r2SCAN run on Mg1 O3 Ti1 (space group No. 63) finished: formation energy = -3.16 eV per atom [measured: Mg1 O3 Ti1 (R-3): formation enthalpy -1570 kJ/mol (298 K, Kubaschewski's thermochemical tables)]
WC run on Al3 Si2 Y2 (space group No. 12), (001) facet, 19.3 Å film (remark: doubtful: it includes the strain energy of another functional's geometry) finished: surface energy = 1.37 J/m²